rev-vdW-DF2 gives Ti$_3$C$_2$ in P$\bar{3}$m1, no. 164 (cell parameters taken from Zr$_3$C$_2$) a theoretical band-gap energy of 0.00 eV.
AM05 gives GaNaTe2 in P-4m2 (+1% biaxial strain in the (001) plane, other dimensions held) a theoretical lowest direct bandgap of 0.399 eV.
r2SCAN+U predicts that cubic double perovskite Sr$_2$CrReO$_6$ has a heat of formation of -2.65 eV/atom.
rSCAN gives ordered RuSi$_{0.75}$Ge$_{0.25}$ in R3, no. 146 (under uniaxial strain of +2.4% in the [1$\bar{1}$00] direction, other dimensions fixed) a theoretical band-gap energy of 0.18 eV.
r2SCAN meta-GGA gives Li2AuIn in F-43m an absorption cross section per particle volume (C$_{abs}$/V) for a small sphere immersed in water, 400 to 700 nm of 55 μm²/μm³ and an absorption cross section per particle volume (C$_{abs}$/V) for a small sphere immersed in water, 700 to 1350 nm of 1.5 μm²/μm³.
r2SCAN meta-GGA gives MgCoCu in Imma a magnesium electric field gradient (V$_{zz}$) of -0.74 ×10²¹ V/m², an asymmetry parameter η of the Mg EFG tensor of 0.40, a size of the Mg NMR quadrupolar coupling C$_Q$ of 3.58 MHz, a highest Mg NQR frequency of 1.04 MHz, a cobalt electric field gradient (V$_{zz}$) of 3.51 ×10²¹ V/m² and an asymmetry parameter η of the Co EFG tensor of 0.78.
SOGGA gives ordered Cd$_{0.5}$Zn$_{0.5}$S$_{0.75}$Te$_{0.25}$ in R3m, no. 160 a heat of formation of -0.51 eV/atom.
r2SCAN meta-GGA gives BaMn$_2$P$_2$ in I4/mmm, no. 139 a lattice parameter a of 4.038 angstrom and a unit cell dimension c of 13.079 angstrom. Experimentally, it has a = 4.037, c = 13.061 Å.